DFT results

According to r²SCAN, intermetallic BaLa4 (I4/mmm) has a formation energy from the elements of 0.04 eV/atom.
At the HSE06+BSE level, Cu1 Li1 Na1 P1 S4 (I-4) shows a binding energy E_b of the lowest-energy direct exciton of 0.553 eV, an excitation energy of the lowest-lying bright excitonic state of 2.979 eV and an index of refraction n at a wavelength of 589 nm accounting for electron-hole attraction of 2.449.
According to r²SCAN+U, LaCo3Cr4O12 (Im-3) has an average volume per atom of 9.9 Å³/atom.
According to r²SCAN, V2GaC (vanadium gallium carbide) (R3m) has an average interband dielectric loss factor ε″ over the 800–2500 nm band of 24.
According to HSE06+SOC, chalcopyrite MgSnSb2 has an intrinsic a-axis conductivity normalised by the relaxation time τ at 600 K of 0.00061 ×10¹⁸ per Ω m s, an intrinsic a-axis conductivity normalised by the relaxation time τ at 900 K of 0.022 ×10¹⁸ per Ω m s, an intrinsic c-axis conductivity normalised by the relaxation time τ at 600 K of 0.00060 ×10¹⁸ per Ω m s and an intrinsic c-axis conductivity normalised by the relaxation time τ at 900 K of 0.021 ×10¹⁸ per Ω m s.
At the r²SCAN+rVV10 level, RhBi2 (Pnnm) shows an Im ε_inter at ħω = 0.5 eV of 32, an Im ε_inter at ħω = 0.75 eV of 30, an Im ε_inter at ħω = 1 eV of 24, an Im ε_inter at ħω = 1.25 eV of 23, an Im ε_inter at ħω = 1.5 eV of 21 and an Im ε_inter at ħω = 2 eV of 24.
At the r²SCAN level, CsMgF3 (Pm-3m) shows an E_hull of 48 meV atom⁻¹, a cohesion energy of 4.46 eV/atom and a theoretical density of 4.82 g/cc.
According to r²SCAN+rVV10, Cs2PbCd2Se4 (cesium lead cadmium selenide) (C2/m) has an E_hull of 5 meV atom⁻¹, a cohesion energy of 3.02 eV/atom, a theoretical density of 5.76 g/cc and a ΔE_f with SOC of -0.985 eV/atom.
At the PBEsol+DMFT level, Mg2NiO3 (magnesium nickel oxide) (Immm) shows a maximum long-time d-shell magnetic moment in the paramagnetic phase of 1.882 μ_B and a largest instantaneous d-electron local moment of 1.911 μ_B.
At the SevenNet-0 (machine-learned potential) level, a sodium-on-iron substitution in Heusler FeCo2Ga (1-in-8 replacement) shows a substitution energy E_sub of 2.06 eV.
At the r²SCAN with HSE06 band edges level, Lu on Ta's site in LuTaO4 (I41/a) (remark: further charges may be stable) shows a 0–0 transition energy for electron capture starting from charge state -1 of 4.92 eV, an average phonon energy for electron capture in charge state -1 of 51 meV and an E_em (radiative e⁻ capture, initial charge -1) of 3.81 eV.
At the r²SCAN level, coesite (silicon(IV) oxide) shows a modulus of rigidity of 62.5 GPa, an elastic modulus of 156 GPa, a Poisson's ratio (μ) of 0.25, a theoretical density of 2.90 g/cc, a bulk modulus B of 101 GPa and an A^U of 0.75. In experiments on it, the shear modulus is 61.6 GPa (coesite, 298 K, isotropic aggregate), the Young's modulus is 157.06 GPa (coesite, 298 K, isotropic aggregate average from single-crystal elastic constants), the Poisson's ratio is 0.274 (coesite, 298 K, isotropic aggregate average from single-crystal elastic constants), the density is 2270 kg/m³ (α tridymite) and the bulk modulus is 103 GPa (coesite-I (monoclinic), single crystal, single-crystal XRD in diamond anvil cell).
According to HSE06, Al8P5Sb3 (Pm) has a calculated energy band gap of 1.07 eV.
At the HSE06 level, As4 Cd1 Si2 Zn1 (I-4) shows a calculated direct band gap of 1.70 eV and a calculated E_g^SOC of 1.62 eV.
At the r²SCAN level, intermetallic CoIr6Pt (C2/m) shows a plasma energy of 5.32 eV, a root mean square (RMS) electron velocity on the Fermi surface of 4.02 ×10⁵ m/s, an interconnect figure of merit ρλ of 7.87 ×10⁻¹⁶ Ω m², a ħω_p,min of 5.00 eV, a maximum Drude plasma frequency of 5.59 eV and a ρλ along the most favorable axis of 7.21 ×10⁻¹⁶ Ω m².
At the r²SCAN shifted to the HSE06 gap level, K3CeAc3O8 (potassium cerium actinium oxide) (R-3m) shows a photon energy at which the direct absorption coefficient reaches 1 μm⁻¹ of 4.64 eV, a calculated E_onset − E_g of 0.36 eV, a photon energy at which the direct absorption coefficient reaches 10 μm⁻¹ of 4.83 eV, an absorption coefficient at 589 nm from direct transitions of 0.00 per μm and a photovoltaic efficiency limit of a 0.5 μm film from direct optical transitions of 0.0 %.